Simulation summary

r²SCAN predicts that BiTi3 (Pm-3n, no. 223) has an imaginary part of the interband dielectric function at 3 eV of 11 and an imaginary part of the interband dielectric function at 5 eV of 8.9.
PET-OMAD-S (machine-learned potential) gives PbZn7O8 (P3m1) (+3% biaxial strain in the (0001) plane) a volume of 13.1 Å³ per atom.
HSE06 with spin–orbit coupling gives TlBiS2 (R-3m) an intrinsic conductivity per unit relaxation time (σ/τ) at T = 300 K of 0.0025 ×10¹⁸ per Ω m s, an intrinsic conductivity per unit relaxation time (σ/τ) at T = 600 K of 0.097 ×10¹⁸ per Ω m s and an intrinsic conductivity per unit relaxation time (σ/τ) at T = 900 K of 0.49 ×10¹⁸ per Ω m s.
r²SCAN predicts that the (110) surface of CoPd5Si2 (Pmc21) has a vacuum work function of 4.75 eV.
r2SCAN+rVV10 predicts that ordered Mg0.5Cd0.5Te (Pmc21, no. 26) has an electron density-of-states effective mass of 0.16 m_0, a N_c at 300 K of 1.6e+18 cm^-3, an energy distance from the lowest conduction band to the next of 0.45 eV, an effective hole mass of 1.2 m_0, a hole density-of-states effective mass of 1.7 m_0 and a hole effective density of states (Nv) at 300 K of 5.5e+19 cm^-3.
r2SCAN+rVV10 predicts that a (100)-oriented LiGeTe2 surface (P-1, no. 2) has a surface ionization potential of 4.65 eV.
r2SCAN+rVV10 with HSE06 band edges gives Fm-3m VN(100) on P-4m2 InGaSb2(001) [zincblende (100)] (remark: this method failed a lab check: a barrier's change between two metals on one substrate) an n-type SBH of 0.24 eV and a p-type SBH of -0.12 eV.
PBEsol+SOC predicts that CoMo2Ti3 (P4/mmm, no. 123) has a total magnetic moment per atom of 0.04 Bohr magnetons per atom.
r²SCAN gives Al2Pt4La3 (C2/m, no. 12) a bare intraband plasma frequency ħω_p of 3.47 eV, a lowest of the three principal unscreened plasma energies of 2.90 eV, a lowest-energy plasmon of 13.02 eV, a LSPR quality factor −ε′/ε″ (λ = 633 nm) of 0.28, a percentage of solar radiation absorbed by an opaque slab of 42 % and a luminous transmittance T_lum for a 10 nm thin film of 35 %.
r2SCAN with HSE06 band edges gives a vacant gallium site (VGa) in AlGaO3 (Pna21, no. 33) (site 4a at 0.18 0.84 0.19) a number of unpaired electrons in the -2 charge state of 1 and a number of unpaired electrons in the -3 charge state of 0.00.
r²SCAN predicts that Mg6NiIn2 (P-62m) has an optical absorption per unit volume of a small spherical particle in water between 400 and 700 nm of 8.8 μm²/μm³ and an optical absorption per unit volume of a small spherical particle in water between 700 and 1350 nm of 3.0 μm²/μm³.
r²SCAN gives Ag3Sc4 (I4/mmm, no. 139) an avg. Bader charge (Sc) of 1.11 e and an avg. Bader charge (Ag) of -1.37 e.
r2SCAN+U predicts that CoCu2SiO5 (C2/m, no. 12) has a modulus of rigidity of 44.1 GPa, a Young modulus of 118 GPa, a Poisson's ratio ν of 0.34, a crystal density of 4.75 g/cm3, a bulk modulus of 117 GPa and an elastic anisotropy index Aᵁ of 1.8.
HSE06 predicts that B1 MgO (temperature: 300, grain: 20) has a HSE06 lattice thermal conductivity κ_lat in the c direction at 300 K from the phonon Boltzmann equation of 54.43 W/m·K. Experiment gives it a thermal conductivity of 37.7 W/(m K) (cubic, 311 K).
PET-OMAD-S (machine-learned potential) predicts that ordered Zn2BiI0.5Br0.5 (I-4, no. 82) (remark: without LO-TO splitting) has a highest Γ-point phonon frequency of 204 cm⁻¹.
r²SCAN gives BeSrGeO4 (I-4, no. 82) a computed E_g^dir of 5.11 eV.
r²SCAN gives LaSr2Si4 (Immm, no. 71) a volume of 24.8 Å³ per atom.
r2SCAN with spin–orbit coupling gives Na5GaGe2 (P21/m) (remark: The undoped crystal's own electrons and holes change the coefficient by 10 μV/K or more up to 10¹⁹ per cm³ at 600 K and up to 10²⁰ at 900 K, and the second set's often at heavier doping and lower temperature too. Those values, of which some even have their sign reversed, hang on the gap, and on giving electrons and holes the same relaxation time. r2SCAN usually makes a gap too narrow. HSE06 gives these bands a gap of 0.38 eV) a σ/τ (undoped, best-conducting axis, 300 K) of 0.00083 ×10¹⁸ per Ω m s, a σ/τ (undoped, best-conducting axis, 600 K) of 0.13 ×10¹⁸ per Ω m s, a σ/τ (undoped, best-conducting axis, 900 K) of 0.91 ×10¹⁸ per Ω m s, an undoped σ/τ along the second-best conducting axis at 300 K of 0.00074 ×10¹⁸ per Ω m s, an undoped σ/τ along the second-best conducting axis at 600 K of 0.11 ×10¹⁸ per Ω m s and an undoped σ/τ along the second-best conducting axis at 900 K of 0.68 ×10¹⁸ per Ω m s.
r²SCAN predicts that CaHfB2O6 (R-3, no. 148) has a volume of 11.2 Å³ per atom.
r²SCAN gives SrCrZr2N4 (Cmcm) an electric field gradient (EFG) V_zz at strontium nuclei of -4.71 ×10²¹ V/m², an electric field gradient asymmetry η at the strontium nucleus of 0.59, a size of the Sr NMR quadrupolar coupling C_Q of 34.7 MHz, a highest Sr NQR frequency of 5.62 MHz, an electric field gradient (EFG) V_zz at chromium nuclei of -2.94 ×10²¹ V/m² and an electric field gradient asymmetry η at the chromium nucleus of 0.12.
PET-OMat-S (machine-learned potential) gives Zn6NSbBi2 (Fm-3m, no. 225) (remark: without LO-TO splitting) a highest Γ-point phonon frequency of 358 cm⁻¹.
r2SCAN+rVV10 predicts that GaSr3P3 (Cmce, no. 64) has a F_vib including zero-point energy at 50 K of 31 meV per atom, a F_vib including zero-point energy at 100 K of 27 meV per atom, a F_vib including zero-point energy at 200 K of 7 meV per atom, a F_vib including zero-point energy at 298 K of -23 meV per atom, a F_vib including zero-point energy at 600 K of -158 meV per atom and a F_vib including zero-point energy at 1000 K of -397 meV per atom.
r2SCAN shifted to the HSE06 gap gives BaOCNI (Pnma, no. 62) a long-wavelength refractive index of 1.86, an electronic part of the relative permittivity (ε_el) of 3.44, a n(589 nm) of 1.90, a birefringence in the long-wavelength limit of 0.161, a birefringence at a wavelength of 589 nm of 0.170 and an Abbe coefficient of 31.
r2SCAN with spin–orbit coupling predicts that hole transport in CdDy2Ge2 (P4/mbm, no. 127) (remark: The undoped crystal's own electrons and holes change the coefficient by 10 μV/K or more up to 10²¹ per cm³ at 300 K, up to 10²¹ at 600 K and up to 10²¹ at 900 K, and the second set's often at heavier doping and lower temperature too. Those values hang on the overlap, and on giving electrons and holes the same relaxation time. r2SCAN can close a real gap. In the DFT code and without spin-orbit coupling, HSE06 gives these bands no gap) has a max. power factor/τ (T = 300 K) of 0.0010 ×10¹⁰ W/(m K² s), a max. power factor/τ (T = 600 K) of 0.11 ×10¹⁰ W/(m K² s) and a max. power factor/τ (T = 900 K) of 0.98 ×10¹⁰ W/(m K² s).
r2SCAN and r2SCAN+rVV10 predicts that ordered Mg0.2Cd0.8S (I-4, no. 82) has a static ε_r of 8.2.
HSE06 predicts that arsenic substituting for silicon (AsSi) in calcio-olivine (Ca2SiO4) has a (-/+) charge transition level above the VBM of 4.02 eV and a (-/+) charge transition level below the CBM of 1.93 eV.
r2SCAN+rVV10 with HSE06 band edges gives the LuNiSb (100)/Ba2PdF6 (100) interface a valence band offset of LuNiSb with respect to Ba2PdF6 of 2.95 eV and a conduction band offset of LuNiSb with respect to Ba2PdF6 of -0.73 eV.
r²SCAN predicts that Ru2ZnSr6O12 (C2/m, no. 12) has an electric field gradient (EFG) V_zz at zinc nuclei of -5.40 ×10²¹ V/m², an electric field gradient asymmetry η at the zinc nucleus of 0.05, a size of the Zn NMR quadrupolar coupling C_Q of 15.9 MHz, a highest Zn NQR frequency of 4.78 MHz, an electric field gradient (EFG) V_zz at ruthenium nuclei of 0.89 ×10²¹ V/m² and an electric field gradient asymmetry η at the ruthenium nucleus of 0.76.
r2SCAN+rVV10 shifted to the HSE06 gap predicts that Ga4AlSb5 (R3m) has a computed absorption threshold measured from the band-gap energy of 0.08 eV, a direct optical absorption onset E_onset at 10 μm⁻¹ of 2.09 eV, a direct-transition absorption coefficient α(589 nm) of 11 per μm and an ideal solar conversion efficiency of a 0.5 micron thick PV cell without phonon-assisted absorption of 27.9 %.
r²SCAN predicts that Ca4BiO13P3 (P21/m, no. 11) has a bandgap pressure coefficient α_P of 6.9 meV/GPa, a computed slope of E_g versus the natural logarithm of volume of -0.61 eV, a computed volume deformation potential of the minimum direct band gap of -1.75 eV and a bulk modulus of 89.1 GPa.
SCAN gives Hf2Ru6C (Fm-3m) a computed bandgap of 0.00 eV.
r²SCAN gives HP-clinoenstatite MgSiO3 a temperature coefficient of the band gap at 300 K of -0.88 meV/K, a zero-point renormalisation (ZPR) of E_g of -800 meV, a vibrational correction to the energy gap at 300 K including zero-point motion of -925 meV, a temperature-induced bandgap shift from 0 K to 300 K of -125 meV and a directionally averaged high-frequency permittivity of 2.80. Measurements on MgSiO3 (Pbca) find an electronic permittivity of 2.76 (along a, 60 K, polarised infrared reflectance).